Computed values

According to HSE12, TaSn2MnO8 (space group Cmmm) has a highest spin moment of any atom of 3.550 Bohr magnetons.
At the r2SCAN level, MgMn2SnO6 (space group R3) shows a highest spin moment of any atom of 4.092 Bohr magnetons.
According to r2SCAN, Ga2FeSe4 (space group I-4) has a highest spin moment of any atom of 3.353 Bohr magnetons.
According to r2SCAN, Mn4Ni4BiSb3 (space group P-43m) has a highest spin moment of any atom of 4.039 Bohr magnetons, a Poisson's ratio from the Hill-averaged bulk and shear moduli of 0.287, a polycrystalline longitudinal sound velocity of 4.613 km s⁻¹, a transverse elastic wave velocity in the polycrystal of 2.522 km s⁻¹ and a Debye temperature from elastic wave velocities of 323.1 K.
According to HSE06, BaMnFeP2 (space group I-4m2) has a highest spin moment of any atom of 4.074 Bohr magnetons.
At the WC level, Ba2MnTeO6 (space group Fm-3m) (remark: not the ground state) shows a highest spin moment of any atom of 4.299 Bohr magnetons. Experimentally, it has an ordered moment of 4.34 μB (for Mn, 2.1 K, neutron powder diffraction).
According to MS-PBEl, the point defect N_O (5-fold site) in TiCa6O8 (space group Fm-3m) (6.25% N) (remark: doubtful: the cells may be in different spin or electronic states, so their differences needn't come from the stated change) has a highest spin moment of any atom of 0.489 Bohr magnetons.
At the HISS level, PuCl3 (space group P63/mmc) shows a highest spin moment of any atom of 4.775 Bohr magnetons.
According to PBEsol, ZrMnY2S6 (space group R3) (-0.8% biaxial strain in the (10-10) plane) has a highest spin moment of any atom of 4.144 Bohr magnetons, an E_strain of 0.818 meV per atom and a mean biaxial stress (tension positive) of -0.689 GPa.
According to PBEsol+U, CsCrSO6 (space group P312) (spins 120° spiral) has a highest spin moment of any atom of 1.133 Bohr magnetons and an energy relative to the ferromagnetically initialized state of -4.004 meV per Cr atom.
At the r²SCAN+SOC level, Fe2Ga2S5 (space group P-3m1) (remark: not the ground state) shows a highest spin moment of any atom of 3.546 Bohr magnetons and a max. abs. orbital moment on a single atom of 0.021 Bohr magnetons.
According to PBE0, N substituting for O (3-fold site) in CaH2PbO2Br2 (space group Cm) (1 in 8) (remark: doubtful: the result may have an error that comes from the set-up or the analysis) has a highest spin moment of any atom of 0.239 Bohr magnetons.
According to r²SCAN+rVV10, natrochalcite-type NaH3Co2Mo2O10 has a highest spin moment of any atom of 2.628 Bohr magnetons.
At the SCAN+rVV10 level, NiK4O4 (space group C2/m) (on the lattice of Rb4NiO4) shows a highest spin moment of any atom of 0.966 Bohr magnetons.
According to rev-vdW-DF2, CoAuCl3 (space group Cmc21) has a highest spin moment of any atom of 2.326 Bohr magnetons.
According to MS-PBEl, the point defect V_La^{×} in ZnNiLa2O6 (space group C2/m) (40-atom cell) has a highest spin moment of any atom of 0.509 Bohr magnetons.